| Formula | Space group | Case | Theory | Result | experiment |
|---|---|---|---|---|---|
| Co2Pd | Pnma | - | HSE | calculated bandgap energy 0.00 eV | - |
| intermetallic Mg2Au2In | #127 | - | r²SCAN | bulk modulus 79 GPa | - |
| β-Bi2O3 | - | - | r²SCAN | volume 17.4 Å³/atom | volume 16.91 Å³/atom (diffraction) |
| ordered CaTe0.2Se0.8 | #87 | evaluated at temperature T = 600 K | r²SCAN+rVV10 | median mean free path of heat-carrying phonons 17 nm; median velocity of the phonons responsible for heat conduction 2.4 km/s; median phonon scattering time for heat-carrying modes 6.8 ps | - |
| CoIrGeSi3 | #160 | - | r²SCAN | volume 14.4 Å³/atom | - |
| Ga2SbP2As | Pmm2 | - | AM05 | calculated bandgap energy 0.00 eV | - |
| intermetallic Rh5Ir | #123 | - | r²SCAN | shortest Rh–Rh distance 2.68 angstrom; nearest-neighbour Rh–Ir distance 2.69 angstrom | - |
| intermetallic La4Co2Ag | #63 | - | r²SCAN | EFG Vzz (Co) 7.10 ×10²¹ V/m²; EFG asymmetry (Co) 0.86; modulus of the cobalt nuclear quadrupole coupling e²Qq/h 72.1 MHz; highest nuclear quadrupole resonance frequency of cobalt 14.2 MHz; EFG Vzz (Ag) 3.26 ×10²¹ V/m²; EFG asymmetry (Ag) 0.43 | - |
| La8SiBi3Te4 | #166 | - | r²SCAN+rVV10 | average La Bader charge 1.54 e; average Si Bader charge -1.98 e; average Bi Bader charge -1.61 e; average Te Bader charge -1.39 e | - |
| Sr2BeGe2O7 | #113 | - | r²SCAN | n-type DOS effective mass 0.44 m₀; effective density of states in the conduction band at 300 K 7.3e+18 cm⁻³; energy difference between the first and second conduction bands 1.85 eV; hole effective mass 5.5 m₀; density of states effective mass of holes 13 m₀; effective density of states for holes at T = 300 K 1.2e+21 cm⁻³ | - |
| BiCoSbO6 | P42nm | - | r²SCAN+U | F_vib including zero-point energy at 50 K 66 meV per atom; F_vib including zero-point energy at 100 K 65 meV per atom; F_vib including zero-point energy at 200 K 56 meV per atom; F_vib including zero-point energy at 298 K 40 meV per atom; F_vib including zero-point energy at 600 K -46 meV per atom; F_vib including zero-point energy at 1000 K -215 meV per atom | - |
| Sr2ScP2 | Ibam | - | r²SCAN+rVV10 | largest sphere-integrated spin magnetisation 0.39 Bohr magnetons | - |